{"compound": "P6₃/mmc MoSe₂ (0001) on Pna2₁ CdP₂ (110)", "method": "r2SCAN+rVV10", "work of separation [J/m²]": 0.364, "shortest nearest-neighbor distance across the interface [Å]": 2.93, "potential step due to the interface dipole [eV]": -0.110}
{"compound": "Ce(CO3)F", "space_group": "P-62c", "method": "r2SCAN+U and HSE06", "largest longitudinal piezoelectric stress constant [C m⁻²]": 0.63, "maximum longitudinal piezoelectric strain coefficient [pC/N]": 7.2, "highest shear-mode piezoelectric charge coefficient [pC/N]": 14.5, "magnitude of dh [pC/N]": 0.0, "piezoelectric voltage constant g33 maximized over crystal orientation [mV m/N]": 62.9, "max. thickness-mode k² [%]": 2.1}
{"compound": "URhAl", "space_group": "P-62m", "system": "Ag substituting for Rh (next to 6 Al and 3 U), 1 in 9", "method": "LDA", "density of electronic states g(E) within roughly 0.4 eV on either side of the Fermi level [states/eV per atom]": 1.847, "spin polarization P close to the Fermi level [%]": 51.25, "net spin magnetic moment per cell [μB]": 15.14, "maximum local spin moment [μB]": 1.589}
{"compound": "MnRhAl2", "space_group": "P4/mmm", "method": "r2SCAN", "magnetisation μ0M [T]": 0.56, "DOS spin polarization at EF [%]": -14}
{"compound": "MnFe2Ge3", "space_group": "Cmmm", "system": "compare: mixture", "method": "RPBE against the same mixture relaxed again", "ΔE_RPBE vs. competing-phase mixture [meV/atom]": -34}
{"compound": "Pd₂Pt₈Ga", "space_group": "C2/m, No. 12", "method": "r2SCAN", "mean atomic volume [A^3/atom]": 15.1}
{"compound": "PdCu₂Ga₃", "space_group": "Pmc2₁, No. 26", "method": "r2SCAN", "Pd 4d contribution to N(EF) in states per eV per Pd atom": 0.18, "Cu 3d contribution to N(EF) in states per eV per Cu atom": 0.072, "Ga 4s contribution to N(EF) in states per eV per Ga atom": 0.071, "Ga 4p contribution to N(EF) in states per eV per Ga atom": 0.24}
{"compound": "Zn₂Fe₃RhO₈", "space_group": "R3̄m, No. 166", "method": "HSE06", "calculated smallest direct band-gap energy Eg,dir [eV]": 2.51}
{"compound": "In₂UCl₄F₂", "space_group": "C2/m, No. 12", "method": "r2SCAN+rVV10", "magnitude of the spin contribution to the uranium magnetic moment in the presence of SOC [μB]": 1.49, "net spin moment with SOC [μB per formula unit]": 1.90}
{"compound": "Sr₂Ni₁₆Ga", "space_group": "R3m, No. 160", "method": "r2SCAN", "product of resistivity and electron mean free path along the least favourable axis [×10⁻¹⁶ Ω m²]": 21.9, "current spin polarization [%]": 67}
{"compound": "ZnAs", "space_group": "Pbca", "system": "electrons", "method": "r2SCAN+SOC", "remark": "The undoped crystal's own electrons and holes change the coefficient by 10 μV/K or more up to 10¹⁸ per cm³ at 600 K and up to 10¹⁹ at 900 K, and the second set's often at heavier doping and lower temperature too. Those values hang on the gap, and on giving electrons and holes the same relaxation time. r2SCAN usually makes a gap too narrow. HSE06 gives these bands a gap of 0.90 eV", "Seebeck coefficient S at T = 300 K and doping concentration 1e+18 cm⁻³ [uV/K]": -462, "Seebeck coefficient S at T = 300 K and doping concentration 1e+19 cm⁻³ [uV/K]": -268, "Seebeck coefficient S at T = 300 K and doping concentration 1e+20 cm⁻³ [uV/K]": -107, "Seebeck coefficient S at T = 300 K and doping concentration 1e+21 cm⁻³ [uV/K]": -31}
{"compound": "YPd₃Al₉", "space_group": "R32, No. 155", "method": "r2SCAN", "imaginary dielectric function ε2 (interband only) at 0.5 eV": 27, "imaginary dielectric function ε2 (interband only) at 0.75 eV": 17, "imaginary dielectric function ε2 (interband only) at 1 eV": 18, "imaginary dielectric function ε2 (interband only) at 1.25 eV": 18, "imaginary dielectric function ε2 (interband only) at 1.5 eV": 22, "imaginary dielectric function ε2 (interband only) at 2 eV": 21}
{"compound": "Y₄AuSe₃", "space_group": "Cmmm, No. 65", "method": "r2SCAN", "⟨ε2^inter⟩ (800–2500 nm)": 21}
{"compound": "Rb₄PbP₂Se₈", "space_group": "Ibam, No. 72", "method": "r2SCAN+rVV10", "electron effective mass m* [mₑ]": 1.00}
{"compound": "βII-Li₂MnSiO₄", "method": "r2SCAN+U", "remark": "without LO-TO splitting", "ω_max(Γ) [cm-1]": 923}
{"compound": "o-HfO₂", "space_group": "Pca2₁, No. 29", "system": "Sr substitutional on Hf complexed with an Al substitutional on Hf", "method": "r2SCAN", "remark": "the host may rearrange around Al_Hf–Sr_Hf(-1)", "Eb ((Al_Hf–Sr_Hf)⁻¹ formed from Al_Hf⁻¹ + Sr_Hf⁰, isolated defects minus complex) [eV]": 1.44}
{"compound": "RbLiPbS₂", "space_group": "C2/m, No. 12", "method": "r2SCAN+rVV10", "calculated smallest direct band-gap energy Eg,dir [eV]": 2.16, "calculated electronic band gap Eg with SOC included [eV]": 1.97}
{"compound": "Co₃Sn(PO₄)₄", "space_group": "Pm, No. 6", "method": "r2SCAN+U", "linear pressure coefficient of Eg [meV/GPa]": -23.3, "calculated band gap volume deformation potential [eV]": 1.42, "calculated rate of change of the minimum vertical gap with the natural logarithm of volume [eV]": 1.12, "logarithmic volume derivative of the magnetic moment": 0.03, "hydrostatic bulk modulus [GPa]": 61.2}
{"compound": "Li₄Sn₃O₈", "space_group": "R3̄m, No. 166", "method": "HSE06", "calculated smallest direct band-gap energy Eg,dir [eV]": 4.43, "calculated electronic band gap Eg with SOC included [eV]": 4.43, "calculated minimum vertical band gap in the presence of SOC [eV]": 4.43}
{"compound": "Lu2Rh3Cd", "space_group": "P-3m1", "method": "r2SCAN", "product of resistivity and electron mean free path along the least favourable axis [×10⁻¹⁶ Ω m²]": 22.4}
{"compound": "PdGe₄", "space_group": "P3₁21, No. 152", "method": "PET-OMat-S (machine-learned potential)", "elastic tensor component C44 [GPa]": 25.09, "isotropic Poisson ratio (VRH)": 0.379, "isotropic aggregate VP [km s⁻¹]": 3.886, "aggregate shear-wave velocity VS [km s⁻¹]": 1.717, "θD^el [K]": 216.1}
{"compound": "TaNiCuAl", "space_group": "F-43m", "method": "EAM (force field)", "remark": "without LO-TO splitting", "ω_max(Γ) [cm-1]": 260}
{"compound": "SrAgMnTe₃", "space_group": "P2₁/m, No. 11", "method": "r2SCAN+rVV10", "product of resistivity and electron mean free path along the least favourable axis [×10⁻¹⁶ Ω m²]": 58.6, "current spin polarization [%]": 91}
{"compound": "KAgSe", "space_group": "P6₃/mmc, No. 194", "method": "r2SCAN+rVV10", "calculated bandgap energy [eV]": 0.58}
{"compound": "Co₂MnGe", "space_group": "P4/mmm, No. 123", "method": "r2SCAN", "unsigned quadrupole coupling constant (QCC) of Mn [MHz]": 33.9, "Mn NQR frequency ν_NQR (highest line) [MHz]": 10.2, "electric field gradient (EFG) Vzz at germanium nuclei [×10²¹ V/m²]": 5.04, "Ge-site field-gradient asymmetry parameter": 0.00, "unsigned quadrupole coupling constant (QCC) of Ge [MHz]": 23.9, "Ge NQR frequency ν_NQR (highest line) [MHz]": 3.98}
{"compound": "BaPdCuGe₂", "space_group": "I4̄m2, No. 119", "method": "r2SCAN", "width of the photon-energy range with hyperbolic dispersion [eV]": 0.00, "⟨ε2^inter⟩ (800–2500 nm)": 14}
{"compound": "BaGa2O4", "space_group": "Ama2", "method": "r2SCAN shifted to the HSE06 gap", "refractive index along the a axis at 589 nm": 1.76, "refractive index for 589 nm light polarised parallel to the b-axis": 1.79, "index of refraction for c-polarized light (589 nm)": 1.78}
{"compound": "Ti₄O (100)", "space_group": "Pmmm, No. 47", "system": "outermost layer Ti₆O, subsurface Ti₆O₂ and, on the other side, outermost layer Ti₆O₂, subsurface Ti₆O", "method": "r2SCAN", "average surface energy of the two slab faces [J/m²]": 2.08, "mean tensile surface stress averaged over in-plane directions [N/m]": 2.2}
{"compound": "Rh5Pt4Ga4", "space_group": "I4/m", "method": "r2SCAN", "Fermi-level DOS including spin-orbit effects [per eV per atom]": 0.80}
{"compound": "LaMgAgGe₂", "space_group": "I4̄m2, No. 119", "method": "r2SCAN", "small-sphere absorption in water over the 400–700 nm range [μm²/μm³]": 13, "small-sphere absorption in water over the 700–1350 nm range [μm²/μm³]": 7.0}
{"compound": "amorphous 49.3Al₂O₃–50.7SiO₂ (mol%)", "method": "r2SCAN+rVV10", "remark": "a learned potential made the glass", "mass density ρm [g/cm^3]": 2.886, "modulus of elasticity [GPa]": 125.773, "⟨CN_cation⟩": 4.321, "average distance between bonded atoms [Å]": 1.749, "ΔEf [eV/atom]": -3.093}
{"compound": "C₁₅H₂₃NO₅", "space_group": "P1, No. 1", "method": "r2SCAN+rVV10", "mean atomic volume [A^3/atom]": 8.2, "experiment": "volume = 8.69 Å³/atom (120 K, diffraction)"}